Calculated properties

Task: estimate the r2SCAN+rVV10 result for double perovskite Bi2FeCrO6.
Answer: largest site-resolved magnetic moment 3.81 μ_B, magnetisation μ0M 0.19 T and energy advantage of parallel spin alignment over the best alternative arrangement -62 meV per magnetic atom

Task: estimate the r2SCAN+rVV10 result for C4H3ON (P-1, triclinic).
Answer: chain binding energy 123 meV/Å

Q: What does r²SCAN give for the (110) face of Zr5Te4 (zirconium telluride) (I4/m, tetragonal) (7.6 Å thick film)?
A: The nearest-neighbor distance averaged over all atoms is 2.909 Å, the extent of the slab's atomic coordinates along the surface normal is 5.169 Å and the closest atom–atom distance is 2.891 Å.

Q: What does r2SCAN+rVV10 give for intermetallic Ba3NiIr (R3m, rhombohedral)?
A: The ρ is 5.68 g/cm3, the cohesive energy is 3.95 eV atom⁻¹ and the N(EF) is 0.32 per eV per atom.

Q: What does r²SCAN give for Na2Pt (I4/mcm)?
A: The ρ is 5.82 g/cm3, the ΔE vs. competing phases is 9 meV atom⁻¹ and the N(EF) is 0.33 per eV per atom.

Task: estimate the HSE06 result for PbHg(SCN)4 (I222, orthorhombic).
Answer: calculated E_gap 3.3 eV

Q: What does PBEsol give for LiCoF4 (Cmmm)?
A: The average volume per atom is 10 Å³/atom.
As measured, LiCoF4 (P21/c) has a volume of 10.65 Å³/atom (diffraction).

Task: estimate the PET-OMAD-S (machine-learned potential) result for TlLi2Sb (thallium lithium antimonide) (Fm-3m, cubic).
Answer: ΔHf -0.4 eV atom⁻¹

Q: What does an optimally tuned hybrid (PBE-based, with a spin-orbit correction) give for KAs2BrCl6 (Ima2, orthorhombic)?
A: The min. direct gap minus Eg (optimally tuned hybrid DFT) is 0.08 eV.

Task: estimate the r²SCAN result for Li2Ni3CuGe2 (lithium nickel copper germanide) (R3m, rhombohedral).
Answer: net spin moment 0.0 μ_B/atom

Q: What does r²SCAN give for Na4Nb3SbO12 (R3c)?
A: The minimum principal piezoelectric strain coefficient for a field along the polar axis is -2.4 pC/N, the highest piezoelectric coupling k² for thickness-shear vibration is 13.3 %, the largest transverse piezoelectric stress coefficient e31,f of a film clamped in plane is 2.19 C/m2 and the highest thin-film figure of merit for energy harvesting (e31,f²/ε) is 11.8 GPa.

Q: What does PBE give for Nb4SiSb2 (I4/mcm, tetragonal)?
A: The net spin moment is 0.0 μ_B/atom.

Task: estimate the PBEsol result for stishovite (SiO2) (P42/mnm) (-1% uniaxial strain along [110]).
Answer: calculated minimum vertical band gap 5.456 eV
As measured, unstrained SiO2 (P42/mnm) has an optical gap of 8.75 eV (single crystal, 290 K, optical absorption threshold).

Q: What does WC give for InAl2P3 (indium aluminum phosphide) (I-4m2, tetragonal)?
A: The calculated E_gap is 1.5 eV.

Task: estimate the HSE06 result for Rb2Sb2Al2O7 (P-3m1, trigonal) (with the lattice vectors of K2Sb2Al2O7).
Answer: calculated E_gap 4.5 eV

Q: What does r²SCAN give for Co2(PO4)(OH) (Cc, monoclinic)?
A: The ΔE vs. competing phases is 56 meV atom⁻¹.